Task: estimate the WC result for WMn2Pt (P4/mmm) (-0.8% uniaxial strain along [110]).
Answer: electronic density of states near the Fermi level (within about 0.2 eV) 0.766 states/eV per atom, ⟨v_F⟩ 3.892 10⁵ m/s, spin polarisation near the Fermi level -34.21 % and highest spin magnetic moment among all atomic sites 1.226 μB

Q: What does evGW@r2SCAN give for Ga4AlBN6 (P3m1)?
A: The calculated energy gap is 4.15 eV.

Task: estimate the r2SCAN+U result for SrMo(PO4)2 (P-1).
Answer: elastic stiffness constant C44 35.8 GPa, elastic stiffness constant C55 25.6 GPa, elastic stiffness constant C66 21.1 GPa, elastic stiffness constant C14 11.7 GPa, elastic stiffness constant C15 30.4 GPa and elastic stiffness constant C16 11.4 GPa

Q: What does GW (G0W0@PBE) give for Ba2MgSO6 (Fm-3m)?
A: The calculated min. direct gap is 3.457 eV.

Task: estimate the r2SCAN result for Sr8PtAgAu2 (P2/m).
Answer: Sr 4d partial density of states at the Fermi level per eV per Sr atom 0.46, Pt 5d partial density of states at the Fermi level per eV per Pt atom 0.047, Ag 4d partial density of states at the Fermi level per eV per Ag atom 0.011 and Au 5d partial density of states at the Fermi level per eV per Au atom 0.018

Q: What does PBEsol give for PbTa2O6 (P4/mmm) (remark: doubtful: two programs disagree under PBEsol)?
A: The lowest zone-center optical phonon frequency (negative if imaginary) is -44.31 1/cm.

Task: estimate the r2SCAN with HSE06 band edges result for O vacancy in double perovskite Ba2MgWO6 (Fm-3m) (in the growth that favours it most) (remark: further charges may be stable).
Answer: formation energy with the Fermi level at midgap -0.63 eV

Task: estimate the r2SCAN result for Li3Rh2US6 (C2/m).
Answer: calculated energy gap 0.06 eV

Q: What does SCAN give for Na3MoO4Cl (P4/nmm)?
A: The unit cell dimension a is 7.404 angstrom and the c is 5.264 angstrom.
In experiments on it, a = 7.494, c = 5.341 Å (296 K, diffraction).

Task: estimate the r2SCAN+rVV10 with HSE06 band edges result for 1L-InOBr/1L-MoS2.
Answer: ΔE_c (InOBr relative to MoS2) -0.112 eV

Q: What does r2SCAN give for ZrPdPt4 (Cmcm)?
A: The minimum zirconium–palladium bond distance d_min is 2.78 angstrom and the first-neighbor distance r(Pt–Pt) is 2.79 angstrom.

Task: estimate the r2SCAN+rVV10 result for AgCu2TaSe4 (P-42m).
Answer: root-mean-square displacement of silver along the c axis at 298 K 0.103 angstrom, rms displacement of Ag perpendicular to c at 298 K 0.171 angstrom, root-mean-square displacement of copper along the c axis at 298 K 0.147 angstrom, rms displacement of Cu perpendicular to c at 298 K 0.118 angstrom, root-mean-square displacement of tantalum along the c axis at 298 K 0.094 angstrom and rms displacement of Ta perpendicular to c at 298 K 0.087 angstrom

Task: estimate the r2SCAN with HSE06 band edges result for a native S interstitial in normal spinel MgIn2S4 (remark: further charges may be stable).
Answer: trap level E_t − E_v (4+/2+) 0.47 eV, trap depth E_c − E_t (4+/2+) 2.28 eV, trap level E_t − E_v (2+/1+) 0.56 eV, trap depth E_c − E_t (2+/1+) 2.19 eV, trap level E_t − E_v (1+/0) 1.00 eV and trap depth E_c − E_t (1+/0) 1.75 eV

Q: What does PET-MAD-S 1.6 (machine-learned potential) give for Ti2Ir (I4/mcm) (on the lattice of Zr2Ir) (remark: without LO-TO splitting)?
A: The highest-frequency Γ mode without LO–TO splitting is 179 1/cm.

Task: estimate the r2SCAN result for Cu2Se (Pn-3m).
Answer: largest normal-mode wavenumber at the simulation cell's Brillouin-zone center 336.0 1/cm

Task: estimate the r2SCAN result for MnCuSb2 (P-3m1).
Answer: spectral width of the hyperbolic regime 0.00 eV and ⟨ε_2^inter⟩ (800–2500 nm) 45

Q: What does r2SCAN give for a missing O atom adjacent to interstitial H in Si2N2O (Cmc21) (remark: the atom fills the vacancy)?
A: The metastable trap level E_t − E_v (1+/0) is 3.21 eV and the metastable trap level E_t − E_v (0/1-) is 2.95 eV.

Task: estimate the HSE06 result for Rh3Ni3Ru2Al8 (P4/mmm) (P4/mmm order with 83% unlike pairs).
Answer: electronic density of states near the Fermi level (within about 0.4 eV) 0.271 states/eV per atom

Q: What does r2SCAN with HSE06 band edges give for Cl on the O site in ordered Hf0.5Ti0.5O2 (P-1) (site 2i at 0.22 0.08 0.88) (remark: further charges may be stable)?
A: The ZPL (h⁺ capture at q = 0) is 3.99 eV, the relaxation energy E_rel (hole capture, initial charge 0) is 0.61 eV, the average phonon energy for hole capture in charge state 0 is 80 meV and the emission maximum assuming radiative hole capture by a center of charge 0 is 3.37 eV.

Q: What does r2SCAN give for Sr2Mg3In2 (C2/m)?
A: The Sr 4d partial density of states at the Fermi level per eV per Sr atom is 0.68, the In 5s partial density of states at the Fermi level per eV per In atom is 0.045 and the In 5p partial density of states at the Fermi level per eV per In atom is 0.62.

Task: estimate the PBEsol result for ordered Zn0.75Hg0.25Se (Cm).
Answer: directional harmonic mean hole mass ⟨1/m_h*⟩⁻¹ 0.150 m_0, Voigt–Reuss–Hill shear modulus 23.08 GPa, Young's modulus (Voigt–Reuss–Hill average) 61.40 GPa, largest normal-mode wavenumber at the simulation cell's Brillouin-zone center 216.9 1/cm, energy relative to the composition-weighted average of ZnSe and HgSe in their P63mc forms 18.79 meV/atom and Voigt-Reuss-Hill Poisson ratio ν_VRH 0.330

Q: What does r2SCAN+rVV10 give for a fcc Cu (100)/cubic CsPbF3 (100) junction (remark: this method failed a lab check: work of separation)?
A: The work of separation W_sep is 0.53 J m⁻².

Task: estimate the r2SCAN result for YbHgSn (P63mc).
Answer: position of the reflectivity dip 730 nm and reflectivity at the dip 47 %

Task: estimate the r2SCAN+rVV10 and r2SCAN result for GaAlTeS (P3m1).
Answer: effective e_33 along the optimum direction 0.19 C/m2, maximum longitudinal piezoelectric strain constant 3.5 pC/N, largest shear piezoelectric modulus d 6.8 pC/N, magnitude of the hydrostatic piezoelectric coefficient d_h 1.7 pC/N, piezoelectric voltage constant g_33 maximized over crystal orientation 42.8 mV m/N and max. coupling kt² 0.4 %

Q: What does r2SCAN + spin-orbit coupling give for electron transport in Sr3Ta6Si4O26 (P-62m)?
A: The thermopower S with 1e+18 carriers/cm³ at 600 K is -684 μV/K, the thermopower S with 1e+19 carriers/cm³ at 600 K is -486 μV/K, the thermopower S with 1e+20 carriers/cm³ at 600 K is -286 μV/K and the thermopower S with 1e+21 carriers/cm³ at 600 K is -91 μV/K.

Task: estimate the HSE06 result for chalcopyrite MgSiAs2 (I-42d).
Answer: calculated lowest direct bandgap 1.76 eV
Experimentally, it has an optical gap of 1.83 eV (at an unstated temperature).

Q: What does HSE06 + spin-orbit coupling give for electron transport in Li2Ti3O7 (P21/m)?
A: The thermopower S with 1e+18 carriers/cm³ at 900 K is -786 μV/K, the thermopower S with 1e+19 carriers/cm³ at 900 K is -587 μV/K, the thermopower S with 1e+20 carriers/cm³ at 900 K is -390 μV/K and the thermopower S with 1e+21 carriers/cm³ at 900 K is -197 μV/K.

Q: What does PET-OMat-S (machine-learned potential) give for Pb4MnSe4Te (I-4)?
A: The lowest zone-center optical phonon frequency (negative if imaginary) is 24.86 1/cm.

Q: What does r2SCAN give for Be2AmSi2O7 (Pmn21)?
A: The energy above the ground-state hull is 12 meV/atom, the cohesive energy per atom is 6.29 eV per atom, the ρ is 5.57 g cm⁻³ and the formation energy with SOC is -3.007 eV per atom.

Task: estimate the r2SCAN result for Ag3In2SbSe6 (P-3m1).
Answer: density of electronic states at ε_F 0.14 per eV per atom

Task: estimate the HSE06+BSE result for Cs2O8IBr (I-4m2).
Answer: lowest direct exciton binding energy 2.808 eV and lowest bright exciton energy 3.205 eV

Q: What does r2SCAN+U give for RbFeTi3O8 (20-1) (Cm)?
A: The H adsorption energy at an anion site is -0.11 eV.